Calculated properties

| Compound | Space group | experiment | Theory | Result |
|---|---|---|---|---|
| Pt2Sc2O7 | Fd-3m | - | DFT (r2SCAN) | pressure derivative of the band gap 15.6 meV/GPa; calculated band gap volume deformation potential -3.53 eV; calculated rate of change of the minimum vertical gap with the natural logarithm of volume -4.28 eV; bulk modulus −V(∂P/∂V) 226 GPa |
| TlCu3Se2 | C2/m | - | DFT (r2SCAN) | pressure derivative of the band gap -2.5 meV/GPa; calculated band gap volume deformation potential 0.11 eV; calculated rate of change of the minimum vertical gap with the natural logarithm of volume -0.98 eV; bulk modulus −V(∂P/∂V) 44.7 GPa |
| PbGeO3 (lead metagermanate) | Pm-3m | bulk modulus = 196 GPa (powder, Birch-Murnaghan fit to diamond-anvil-cell P-V data) | DFT (r2SCAN) | pressure derivative of the band gap 43.5 meV/GPa; calculated band gap volume deformation potential -8.37 eV; calculated rate of change of the minimum vertical gap with the natural logarithm of volume -14.9 eV; bulk modulus −V(∂P/∂V) 193 GPa |
| AgAuS | P21/m | - | r2SCAN+rVV10 | pressure derivative of the band gap -129 meV/GPa; calculated band gap volume deformation potential 5.04 eV; calculated rate of change of the minimum vertical gap with the natural logarithm of volume 5.04 eV; bulk modulus −V(∂P/∂V) 39.1 GPa |
| C3H6MnN4O4 | Pca21 | - | r2SCAN+rVV10 | pressure derivative of the band gap -109 meV/GPa; calculated band gap volume deformation potential 3.72 eV; calculated rate of change of the minimum vertical gap with the natural logarithm of volume 3.80 eV; d ln μ/d ln V of the magnetic moment μ 0.02; bulk modulus −V(∂P/∂V) 34.2 GPa |
| C16H12O2 | P21 | - | r2SCAN+rVV10 | pressure derivative of the band gap -83.9 meV/GPa; calculated band gap volume deformation potential 1.05 eV; calculated rate of change of the minimum vertical gap with the natural logarithm of volume 0.72 eV; bulk modulus −V(∂P/∂V) 12.5 GPa |
| Cu2Ge3O8 | C2/m | - | DFT (r2SCAN) | pressure derivative of the band gap -8.1 meV/GPa; calculated band gap volume deformation potential 1.27 eV; calculated rate of change of the minimum vertical gap with the natural logarithm of volume 1.22 eV; d ln μ/d ln V of the magnetic moment μ 0.03; bulk modulus −V(∂P/∂V) 157 GPa |
| Na2Cu3Ge4O12 | P-1 | - | DFT (r2SCAN) | pressure derivative of the band gap 3.8 meV/GPa; calculated band gap volume deformation potential -0.20 eV; calculated rate of change of the minimum vertical gap with the natural logarithm of volume -1.63 eV; d ln μ/d ln V of the magnetic moment μ -0.01; bulk modulus −V(∂P/∂V) 52.1 GPa |
| Rb2KCoF6 | C2/m | - | r2SCAN+U | pressure derivative of the band gap 3.5 meV/GPa; calculated band gap volume deformation potential -0.15 eV; calculated rate of change of the minimum vertical gap with the natural logarithm of volume -0.15 eV; d ln μ/d ln V of the magnetic moment μ 0.01; bulk modulus −V(∂P/∂V) 42.2 GPa |
| Ni2Fe3Sb(PO4)6 | R3 | - | r2SCAN+U | pressure derivative of the band gap 36.0 meV/GPa; calculated band gap volume deformation potential -5.15 eV; calculated rate of change of the minimum vertical gap with the natural logarithm of volume -4.88 eV; d ln μ/d ln V of the magnetic moment μ 0.02; bulk modulus −V(∂P/∂V) 143 GPa |
| FeP2TeO8 | P-1 | - | r2SCAN+U | pressure derivative of the band gap 278 meV/GPa; calculated band gap volume deformation potential -3.99 eV; calculated rate of change of the minimum vertical gap with the natural logarithm of volume -3.97 eV; d ln μ/d ln V of the magnetic moment μ 0.01; bulk modulus −V(∂P/∂V) 14.4 GPa |
| TlCdBr3 | Pnma | - | r2SCAN+rVV10 | pressure derivative of the band gap -74.9 meV/GPa; calculated band gap volume deformation potential 2.02 eV; calculated rate of change of the minimum vertical gap with the natural logarithm of volume 2.10 eV; bulk modulus −V(∂P/∂V) 27.0 GPa |
| CeCl3·7H2O | P-1 | - | r2SCAN+rVV10 | pressure derivative of the band gap -5.1 meV/GPa; calculated band gap volume deformation potential 0.14 eV; calculated rate of change of the minimum vertical gap with the natural logarithm of volume 0.10 eV; bulk modulus −V(∂P/∂V) 26.5 GPa |
| K2AlF5·H2O | Cmcm | - | DFT (r2SCAN) | pressure derivative of the band gap 181 meV/GPa; calculated band gap volume deformation potential -3.88 eV; calculated rate of change of the minimum vertical gap with the natural logarithm of volume -3.88 eV; bulk modulus −V(∂P/∂V) 21.4 GPa |
| C5H6O4S3 | C2/c | - | r2SCAN+rVV10 | pressure derivative of the band gap -101 meV/GPa; calculated band gap volume deformation potential 1.78 eV; bulk modulus −V(∂P/∂V) 17.6 GPa |
| Ba3B2S6 | C2/c | - | r2SCAN+rVV10 | pressure derivative of the band gap -26.7 meV/GPa; calculated band gap volume deformation potential 0.98 eV; calculated rate of change of the minimum vertical gap with the natural logarithm of volume 0.96 eV; bulk modulus −V(∂P/∂V) 36.6 GPa |